According to r2SCAN+rVV10, amorphous Ge22Te43S35 (remark: a learned potential made the glass) has a volumetric mass density of 4.283 g/cm³, a Young's modulus of elasticity of 18.793 GPa, a mean coordination number of 2.473, an average bond distance of 2.453 angstrom and a formation energy per atom of -0.103 eV per atom.
At the r2SCAN level, hexagonal K3Fe2H9 (P6_3/mmc) shows a K 3p electron count per atom (filled states) of 6.0, a centroid of the occupied K 3p PDOS (E_VBM = 0) of -13.92 eV, a Fe 3d electron count per atom (filled states) of 6.8, a centroid of the occupied Fe 3d PDOS (E_VBM = 0) of -2.00 eV, a H 1s electron count per atom (filled states) of 1.3 and a centroid of the occupied H 1s PDOS (E_VBM = 0) of -3.52 eV.
As measured, unstrained Sr3Ti2O7 (I4/mmm) has an electronic permittivity of 4.7 (powder, infrared reflectivity fit). At the r2SCAN level, Ruddlesden–Popper Sr3Ti2O7 (I4/mmm) (+1.6% biaxial strain in the (001) plane, other dimensions held) shows a minimum optical phonon frequency ω_min at the Γ point (imaginary modes negative) of -106.7 cm^-1, a mean electronic dielectric constant ε∞ of 4.893, a mean long-wavelength refractive index of 2.212 and a signed birefringence (nε − nω) of -0.038.
Experimentally, Sb2SeTe2 (R-3m) has a volume of 30.32 Å³/atom (302 K, diffraction). At the optB88-vdW level, tetradymite-type Sb2SeTe2 shows an atomic volume of 31.6 Å³/atom.
At the r2SCAN level, rhombohedral LaPdCuAu (R3m) shows a free-carrier plasma frequency of 4.09 eV, an rms electron group velocity at EF of 6.23 ×10⁵ m/s, a figure of merit ρ0λ of 19.3 ×10⁻¹⁶ Ω m², a minimum plasma frequency of 2.72 eV, an ωp,max of 4.63 eV and a best-axis ρλ of 15.6 ×10⁻¹⁶ Ω m².
According to HSE06, tetragonal LiCd2GaO4 (I-4) has a calculated bandgap of 2.54 eV.
At the r2SCAN level, monoclinic MgSc2Zr3N6 (C2/m) shows a ⟨V_Bader⟩(Mg) of 4.9 Å³, a ⟨V_Bader⟩(Sc) of 8.9 Å³, a ⟨V_Bader⟩(Zr) of 10.9 Å³ and a ⟨V_Bader⟩(N) of 14.0 Å³.
According to r2SCAN+rVV10, triclinic C9H12LiNO3 (P-1) has an atomic volume of 8.6 Å³/atom.
At the r2SCAN+U level, Na3CoCl6 (P-1) shows an energy above the convex hull of 69 meV per atom and a ρ_calc of 2.34 g/cm³.
At the PBEsol level, tetragonal TiCu3 (P4/mmm) shows an atomic volume of 12.5 Å³/atom.
According to BEEF-vdW, Zn substituting for Cu in RuCu3Al8 (Pm-3m) (1 in 6) has a substitutional energy of 0.48 eV.
According to r2SCAN, tetragonal Ta8Rh (I4/mmm) has an unscreened plasma energy ħω_pl of 5.1 eV, a root-mean-square Fermi velocity of 0.48 ×10⁶ m/s, a sum of the spin-up and spin-down DOS at the Fermi energy of 0.77 per eV per atom, an electron-phonon coupling parameter λep of 0.53, a λtr of 0.52 and a phonon energy ħω where cumulative λtr(ω) reaches λtr/2 of 15 meV.